Computed values

CuPdRhSc (space group Pmmm) by r²SCAN => plasma frequency 4.68 eV, Fermi velocity v_F (rms) 5.21 ×10⁵ m/s, ρ_0 × λ 12.2 ×10⁻¹⁶ Ω m², min. plasma freq. 4.02 eV, maximum Drude plasma frequency 5.19 eV, ρλ product along the best axis 10.2 ×10⁻¹⁶ Ω m²
WSi2 on top of Si (110), with interfacial Sc by r2SCAN with HSE06 band edges (remark: this method failed its lab check) => E_c − E_F at the interface 0.59 eV, E_F − E_v at the interface 0.53 eV
SnMgN2 (space group Pna21), Er_Mg defect, reservoirs: phases into which the host would decompose by r2SCAN with HSE06 band edges => E_f(q = +1, E_F = E_VBM) -0.82 eV, E_f(q = 0, E_F = E_VBM) 1.42 eV
Al3AgLa2Ge4 (space group P-4m2) by r²SCAN => ε_2^inter(0.5 eV) 50, ε_2^inter(0.75 eV) 34, ε_2^inter(1 eV) 31, ε_2^inter(1.25 eV) 32, ε_2^inter(1.5 eV) 29, ε_2^inter(2 eV) 26
LaScS3 (space group Pnma) by r²SCAN => energy above the ground-state hull 33 meV per atom, cohesive energy of the solid 5.72 eV/atom, mass density 4.29 g/cm^3
NiC4N6 (space group P42/mnm) by r²SCAN => zz component of the Ni electric-field-gradient tensor in its principal axis system 4.22 ×10²¹ V/m², Ni-site field-gradient asymmetry parameter 0.06, magnitude of the Ni quadrupole coupling constant 16.5 MHz, highest nuclear quadrupole resonance frequency of nickel 8.27 MHz, zz component of the C electric-field-gradient tensor in its principal axis system -2.41 ×10²¹ V/m², C-site field-gradient asymmetry parameter 0.08
Ga2FeS5 (space group Pnnm) by r2SCAN+rVV10 => largest atomic magnetic moment 3.30 μB, magnetisation μ_0M 0.00 T, ferromagnetic stabilization energy relative to the lowest competing magnetic order -109 meV per magnetic atom
ordered Mg0.25Zn0.75S (space group P-43m) by HSE => calculated E_g 3.57 eV [expt.: Mg0.25Zn0.75S (alloy, P63mc): band gap = 3.95 eV (film, 300 K, optical transmission)]
Ag2ZnGeTe4 (space group I-4) by GW (G₀W₀@r2SCAN) => quasiparticle residue at the top of the valence band 0.74, quasiparticle renormalization factor Z at the CBM 0.75
CsHg(NO3)Cl2 (space group P63/mmc) by r²SCAN => single-crystal elastic constant C11 33.1 GPa, single-crystal elastic constant C12 16.2 GPa, single-crystal elastic constant C13 9.7 GPa, single-crystal elastic constant C33 14.6 GPa, single-crystal elastic constant C44 4.9 GPa
Mn3Si (space group Pm-3n), at p = 4 GPa by HSE => calculated E_g 0.00 eV [expt.: Mn3Si (Fm-3m) at ambient pressure: band gap = 0 eV (a metal, no gap)]
IrGdBa3O6 (space group R-3c) by r²SCAN => magnitude of the Gd quadrupole coupling constant 1134 MHz, highest nuclear quadrupole resonance frequency of gadolinium 567 MHz, zz component of the O electric-field-gradient tensor in its principal axis system 8.64 ×10²¹ V/m², O-site field-gradient asymmetry parameter 0.09, magnitude of the O quadrupole coupling constant 5.35 MHz, highest nuclear quadrupole resonance frequency of oxygen 1.60 MHz
Mn3ZnO10 (space group P-1) by HSE => highest Mn on-site moment magnitude within atom-centered spheres 2.65 μB, highest O on-site moment magnitude within atom-centered spheres 0.56 μB
LaYBC2 (space group I4mm), (100) surface, 11.2 Å film by r2SCAN+SOC (remark: doubtful: the cells may differ in a second way, such as a distortion that only some of them made, so their differences needn't come from the stated change) => γ_surf 1.42 J/m2
La2SnSe (space group Cmcm) by r2SCAN+rVV10 => DOS at E_F with SOC 0.59 per eV per atom
AgYOTe (space group P4/nmm) by r²SCAN => cell volume per atom 20.4 A^3/atom